DFT-PBEsol gives MgCd2S2Se (I-4m2) a ΔEf of -0.86 eV atom⁻¹. hybrid DFT (HSE06) gives BaHSeI (P63mc) (on the lattice of BaHSI) (remark: doubtful) a directionally averaged hole effective mass (harmonic mean) of 1.826 m_0. hybrid DFT (HSE06) predicts that wurtzite-kesterite Ag2ZnSiS4 has a calculated smallest direct gap of 3.07 eV and a calculated energy gap including spin-orbit interaction of 2.96 eV. Measurements on it find an optical gap of 3.28 eV (at an unstated temperature, by diffuse reflectance spectroscopy) and a band gap of 3.28 eV (monoclinic, direct). hybrid DFT (HSE06) gives an I(Te) center in RhGeTe (Pbca) (remark: further charges may be stable) an ε(0/+1) − Ev of 0.66 eV and an Ec − ε(0/+1) of 0.00 eV. DFT (r2SCAN) predicts that CaTcIrSi2 (I-4m2) has a density of states at the Fermi energy including spin-orbit interaction of 0.32 per eV per atom. r2SCAN+rVV10 predicts that KAmSiS4 (P21) has an effective density of states at the valence band edge at 300 K of 2.4e+20 cm⁻³, a valence-band separation Ev1 − Ev2 within the VBM spin channel of 0.01 eV and a depth of the opposite-spin valence-band top below the VBM of 0.70 eV. a dielectric-dependent hybrid+SOC predicts that the KNbO3/LaScO3 heterojunction, (001) orientation, at the in-plane lattice constant of LaAl0.5Y0.5O3 (remark: this method failed a lab check: barrier for electrons) has a CBO (LaScO3 relative to KNbO3) of 3.155 eV. r2SCAN+D3(BJ) gives PtPO2F6 (Cmmm) a softest optical mode frequency at q = 0 (negative if unstable) of -438.7 cm⁻¹. r2SCAN+rVV10 gives hexagonal GaN(11-20) covered by NdCd(100) (remark: this method failed a lab check: work of separation) a W_sep of 3.14 J m-2. DFT (r2SCAN) gives BiCuO2 (C2/m) (remark: has imaginary modes) a min. phonon freq. (imag. as negative) of -28 cm⁻¹, a highest lattice vibrational frequency of 709 cm⁻¹ and a maximum longitudinal phonon frequency at the Gamma point of 705 cm⁻¹. r2SCAN+rVV10 predicts that Cs2CuCrS4 (C2/c) has an energy above hull (E_hull) of 7 meV/atom, a cohesion energy of 3.74 eV atom⁻¹ and a density ρ of 3.83 g/cc. r2SCAN+SOC predicts that hole transport in MgCdTe2 (Cm) has a Seebeck coefficient (1e+18 cm⁻³ doping, 600 K) of 607 μV/K, a Seebeck coefficient (1e+19 cm⁻³ doping, 600 K) of 410 μV/K, a Seebeck coefficient (1e+20 cm⁻³ doping, 600 K) of 220 μV/K and a Seebeck coefficient (1e+21 cm⁻³ doping, 600 K) of 76 μV/K. r2SCAN+rVV10 gives HoS(100) covered by YP(100) a W_sep of 2.06 J m-2, a shortest interfacial contact distance of 2.76 angstrom and a contact potential difference of 1.63 eV. DFT (r2SCAN) gives Am2O2Br (C2/m) an orbital-resolved DOS at EF for Am 6d (eV⁻¹ per Am atom) of 0.062, an orbital-resolved DOS at EF for Am 5f (eV⁻¹ per Am atom) of 1.13, an orbital-resolved DOS at EF for O 2p (eV⁻¹ per O atom) of 0.072 and an orbital-resolved DOS at EF for Br 4p (eV⁻¹ per Br atom) of 0.026. G0W0 from r2SCAN, plus r2SCAN's shift by spin-orbit coupling gives CaZn2N2 (P-3m1) (at the r²SCAN equilibrium geometry) a calculated smallest direct gap of 1.92 eV. Experiment gives it a band gap of 1.92 eV (trigonal, isostructural to CaMg2N2, ceramic, 300 K, photoluminescence). DFT (r2SCAN) gives YBe13 (Fm-3c) an average Y Bader charge of 1.62 e and an average Be Bader charge of -0.12 e. HISS predicts that HfTiSi4 (C2/m) has a density of states N(E) averaged over approximately EF ± 0.2 eV of 0.311 states/eV per atom. r2SCAN+U predicts that ferric orthophosphate (FePO4) (C2221) has a magnetization M of 0.00 μB per atom. DFT (r2SCAN) gives YMgZn (P-62m) a plasma energy ħω_p of 3.5 eV, an RMS Fermi speed of 0.38 ×10⁶ m/s, a N_↑(EF) + N_↓(EF) of 0.74 per eV per atom, a dimensionless electron–phonon coupling (EPC) strength λ of 0.46, a λtr of 0.50 and a phonon energy at 50% of the integrated transport EPC strength λtr of 13 meV. DFT (r2SCAN) gives CdZn3Se4 (Amm2) a slope of Eg(T) at T = 300 K of -0.35 meV/K, a zero-point motion correction to the bandgap of -69 meV, a vibrational correction to the energy gap at 300 K including zero-point motion of -143 meV, a change in band gap from 0 to 300 K of -74 meV and an average high-frequency dielectric constant ε∞ of 6.50. DFT (r2SCAN) predicts that Li2RhH3 (Cmmm) has a shear modulus G of 58 GPa and a Young's modulus (Y) of 144 GPa. r2SCAN+DMFT at 600 K with a fixed double counting predicts that RhGe4 (P3121) has a magnetic-ion character at the poorer band edge in DMFT, set to 0 if gapless or if a wide band determines the gap of 0.00 %. DFT (r2SCAN) predicts that Ti2NbAu2B4 (P-3m1) has a ΔEf of -0.75 eV atom⁻¹. DFT (r2SCAN) gives Ba6ZnIn3 (P21/m) an average QTAIM atomic volume of Ba of 34.7 Å^3, an average QTAIM atomic volume of Zn of 44.3 Å^3 and an average QTAIM atomic volume of In of 49.7 Å^3.